Formula  Space group  System  expt.  Method  Electronic heat capacity coefficient γ [mJ/(mol K²)]
AuCo<sub>2</sub>Hf  #123  -  -  PBEsol+DMFT  25.292
Cu<sub>2</sub>Mo  #139  -  -  PBEsol+DMFT  4.614
RhIr<sub>3</sub>La<sub>2</sub>Ge<sub>4</sub>  #115  -  -  PBEsol+DMFT  15.78
CoFeLa<sub>6</sub>C<sub>8</sub>  #2  -  -  PBEsol+DMFT  28.88
GaCoGe  #129  under biaxial strain of +2.4% in the (001) plane  -  PBEsol+DMFT  8.244
AgCuBa<sub>4</sub>O<sub>8</sub>  #65  -  -  PBEsol+DMFT  3.32
V<sub>2</sub>LaBaO<sub>5</sub>  #123  -  -  PBEsol+DMFT  77.625
BaRu2Sb2  I4/mmm  -  -  PBEsol+DMFT  4.525
Ni3GeTe2  P63/mmc  sheet, 1 layer  -  PBEsol+DMFT  9.150
CrVCaB<sub>6</sub>  #44  under biaxial strain of -1.6% in the (001) plane  -  PBEsol+DMFT  10.467
(100)-oriented B2 Er1 Fe2 surface  I4/mmm  7.1-Å-thick slab  -  PBEsol+DMFT  40.140
Sc<sub>2</sub>FeSi<sub>2</sub>  #127  cell parameters taken from FeTi<sub>2</sub>Si<sub>2</sub>  -  PBEsol+DMFT  12.325
ReB2-type ruthenium diboride (RuB2)  -  -  RuB2 (Pmmn): Sommerfeld coefficient = 1.65 mJ/(mol K²) (from 0.085 to 3 K, from the heat capacity, on a polycrystal)  PBEsol+DMFT  3.030
Nb2C3  Cmcm  -  -  PBEsol+DMFT  4.080
Sn<sub>2</sub>NbS<sub>6</sub>  #148  2D sheet, 1 ML  -  PBEsol+DMFT  6.057
Au<sub>9</sub>Pd<sub>2</sub>Li  #164  -  -  PBEsol+DMFT  8.65
GaFe<sub>3</sub>N  #63  ε<sub>biax</sub> = +1.5% in the (001) plane, all other strains zero  -  PBEsol+DMFT  111.25
NbTiHfN<sub>3</sub>  #107  -  -  PBEsol+DMFT  5.352
Al<sub>7</sub>CoTa<sub>2</sub>Ti<sub>2</sub>  #44  under biaxial strain of -1.5% in the (001) plane  -  PBEsol+DMFT  19.61
CuAg<sub>2</sub>NiO<sub>4</sub>  #10  ε<sub>biax</sub> = +1% in the (001) plane, all other strains zero  -  PBEsol+DMFT  15.976
Co4AlGa2Ge  Pmmm  -  -  PBEsol+DMFT  35.256
Nb2MnIn  P4/mmm  -0.5% biaxial strain in the (001) plane  -  PBEsol+DMFT  9.444
Ta<sub>8</sub>V  #139  -  -  PBEsol+DMFT  31.338
FeHfH  #51  -  -  PBEsol+DMFT  11.436
Al<sub>3</sub>RuW<sub>2</sub>  #194  -  -  PBEsol+DMFT  6.108
CdPd5Zn2  P42/mmc  -  -  PBEsol+DMFT  5.384
YLuCu4O8  I-4  -  -  PBEsol+DMFT  39.10
In<sub>4</sub>Fe<sub>3</sub>  #12  at 12 GPa  -  PBEsol+DMFT  91.35
Ti3IrN  Pm-3m  -  -  PBEsol+DMFT  8.825
NbRh2Zn  I4/mmm  -  -  PBEsol+DMFT  3.808
V<sub>2</sub>TiTaN<sub>4</sub>  #25  -  -  PBEsol+DMFT  15.344
Ru<sub>2</sub>CuAg<sub>3</sub>  #38  under biaxial strain of +1.5% in the (001) plane  -  PBEsol+DMFT  45.762